First-principles data

| compound | symmetry | case | theory | remark | calculated band-gap energy [eV] | experiment |
|---|---|---|---|---|---|---|
| BTeS | P-1, #2 | - | HSE06+D3 | - | 1.46 | - |
| Ho₅Co₂Bi | I4/mcm, #140 | - | DFT-r2SCAN | 4f levels left out | 0.00 | - |
| SrCuYS3 | Cmcm | - | mTASK | - | 2.42 | - |
| Ge₆SnSe₈ | R-3, #148 | sheared by +2.4% between the [1-100] and [0001] axes | BEEF-vdW | - | 0.46 | - |
| Ca2NiCu4Ga3 | P-4m2 | - | DFT-r2SCAN | - | 0.00 | - |
| GeSiS4 | I-4 | - | DFT-HSE06 | - | 3.58 | - |
| CaMn₂Bi₂ | P2₁/m, #11 | - | PBEsol+DMFT | not the ground state | 0.00 | - |
| BaZrO3 | I4/mcm | - | DFT-HSE06 | - | 4.72 | BaZrO3 (cubic perovskite, Pm-3m): band gap 5.3 eV |
| Mg2GeO4 | Fd-3m | - | DFT-PBEsol | - | 3.22 | Mg2GeO4 (spinel, Fd-3m): optical gap 5.1 eV (film, spectroscopic ellipsometry) |
| AgNbF₆ | P4₂/mcm, #132 | - | DFT-r2SCAN | - | 3.24 | - |
| Rb2CaFeF6 | I4/mmm | - | DFT-HSE06 | - | 3.95 | - |
| γ-TaNO | - | - | BLYP | - | 2.28 | band gap 2.03 eV (powder, optical) |
| alpha-Zn₃V₂O₈ | - | - | DD-r2SCANH with spin-orbit coupling | - | 5.07 | band gap 2.96 eV (powder, UV-vis absorption edge with integrating sphere) |
| YKSe₂ | P-3m1, #164 | - | DFT-HSE06 | - | 2.86 | - |
| Tl₂VO₄(AsO₄) | Amm2, #38 | - | DFT-HSE06 | - | 2.59 | - |
| KCd₂IO₆ | R3, #146 | - | DFT-r2SCAN | - | 1.84 | - |
| HfCrSi₂C₄ | P3m1, #156 | - | DFT (LDA) | - | 0.00 | - |
| BaPdC₂ | P4₁, #76 | - | DFT-HSE06 | - | 1.76 | - |
| LaYIr2B2N2 | P4mm | - | DFT-r2SCAN | - | 0.00 | - |
| PbTiO₃ | C2/m, #12 | (0 1 0) facet, slab thickness = 7.6 Å | DFT-HSE06 | - | 3.75 | - |
| tetragonal CdP₂ | - | - | DFT-HSE06 | - | 2.14 | band gap 2.06 eV (single crystal, 300 K) |
| TlAgS3 | Pnma | - | r2SCAN+rVV10 | - | 1.29 | - |
| FrBiSe₂ | R-3m, #166 | - | DFT-HSE06 | - | 1.56 | - |
| ordered TaW₀.₅Mo₀.₅ | F-43m, #216 | - | AM05 | - | 0.00 | - |
| NaInS₂ | R-3m, #166 | - | DFT-HSE06 | - | 2.83 | band gap 2.3 eV |
| ZnMoO4 | C2/m | - | DFT-HSE06 | - | 4.93 | ZnMoO4 (wolframite, P2/c): band gap 3.22 eV |
| Ga₇P₂As₃Sb₂ | R3m, #160 | - | DFT-HSE06 | - | 0.33 | - |
| rhombohedral CsGeBr₃ | - | lattice parameters and atomic positions from r2SCAN+rVV10 | an optimally tuned hybrid with spin-orbit coupling | - | 2.11 | - |
| Ru₂Pt₃Ag₃ | Pmm2, #25 | - | DFT-HSE06 | - | 0.00 | - |
| TaMoO₄ | Cmmm, #65 | (1 0 0) facet, slab thickness = 6.9 Å | HISS | - | 0.00 | - |
| Sr₅Sb₄ | Cmce, #64 | - | DFT-HSE06 | - | 0.57 | - |
| Fr₂NaYbF₆ | Fm-3m, #225 | - | DFT-r2SCAN | - | 1.20 | - |